formula & space group & case & measured & method & remark & result \\
\hline
PuSb & P4/mmm & - & PuSb (Fm-3m): ordered moment 0.75 μB (single crystal, for Pu, neutron diffraction) & DFT (r2SCAN) & doubtful: it relaxed to a cell whose proportions differ from the given one's by over 8% & electronic density of states near the Fermi level (within about 0.2 eV) 1.442 states/eV per atom; avg. Fermi velocity vF 2.228 10⁵ m/s; spin polarization near the Fermi level 66.18 %; highest spin moment of any atom 5.386 μ_B; relative energy E_rel (reference: Pm-3m structure) -37.61 meV atom⁻¹ \\
C12H9BrClN3O3 & Cc, #9 & - & - & r2SCAN+rVV10 & - & 46 component of the elastic stiffness tensor in Voigt notation 3.8 GPa \\
Hf2Ti3N4 & P-3m1 & - & - & DFT (r2SCAN) & - & K0 242 GPa \\
Mo2S3 & P21/m & - & - & DFT (r2SCAN) & - & 4d-projected local density of states at the Fermi level per eV per molybdenum atom 0.65; 3p-projected local density of states at the Fermi level per eV per sulfur atom 0.087 \\
Ba4Ge3S9Cl2 & P63, #173 & - & band gap 2.91 eV (hexagonal) & hybrid DFT (HSE06) & - & calculated E_gap 3.78 eV \\
RuVB & P-62m, #189 & - & - & DFT (r2SCAN) & - & 400–700 nm absorption cross section per volume of a sphere in water in the small-particle limit 6.5 μm²/μm³; 700–1350 nm absorption cross section per volume of a sphere in water in the small-particle limit 3.1 μm²/μm³ \\
Pt8Si3B(10-2) surface & Cm, #8 & - & - & DFT (r2SCAN) & - & surface energy γ 1.51 J/m^2 \\
Ag3Co2Cl8 & C2/m & - & - & r2SCAN+U & - & density of states at the Fermi level 0.54 per eV per atom \\
AuMo4V5 & P4/mmm, #123 & - & - & DFT (r2SCAN) & - & interband part of Im ε(ω) at a photon energy of 3 eV 22; interband part of Im ε(ω) at a photon energy of 5 eV 13 \\
Co5Zn2GaB2 & P4/mbm & - & - & DFT (r2SCAN) & - & unscreened Drude plasma frequency ħω_p 3.61 eV; lowest principal unscreened plasma frequency 2.76 eV; lowest plasmon energy ħω_pl 16.51 eV; negative of the ratio of the real to the imaginary part of the permittivity at 633 nm 0.09; solar absorptance αs (opaque) 45 %; daylight transmittance of a 10 nm film 32 % \\
LaSb3Te6 & P21/m, #11 & La vacancy & - & r2SCAN+rVV10 with HSE06 band edges & - & acceptor ionization energy (0/-) 0.01 eV; (0/-) charge transition level below the CBM 0.83 eV; (-/3-) charge transition level above the VBM 0.17 eV; (-/3-) charge transition level below the CBM 0.66 eV \\
CuSrN & P42/mmc, #131 & - & - & DFT (r2SCAN) & - & calculated E_gap 0.00 eV \\
MnAs2 & Pa-3, #205 & - & - & DFT (r2SCAN) & - & site magnetic moment (max.) 3.34 μ_B; saturation magnetic polarisation Js 0.63 T; spin polarization ratio at the Fermi energy (absolute value) 72 %; energetic preference for ferromagnetism over the lowest-lying alternative ordering 30 meV per magnetic atom \\
Sr2LaNi4Ga2 & C2/m & - & - & DFT (r2SCAN) & - & 400–700 nm absorption cross section per volume of a sphere in water in the small-particle limit 22 μm²/μm³; 700–1350 nm absorption cross section per volume of a sphere in water in the small-particle limit 6.2 μm²/μm³ \\
hexagonal NiSrO3 & P63/mmc, #194 & - & - & GW (G0W0@r2SCAN) & - & calculated E_gap 2.81 eV \\
Cs2BaPuO6 & Fm-3m & - & - & DFT (r2SCAN) & - & heat of formation -2.31 eV per atom \\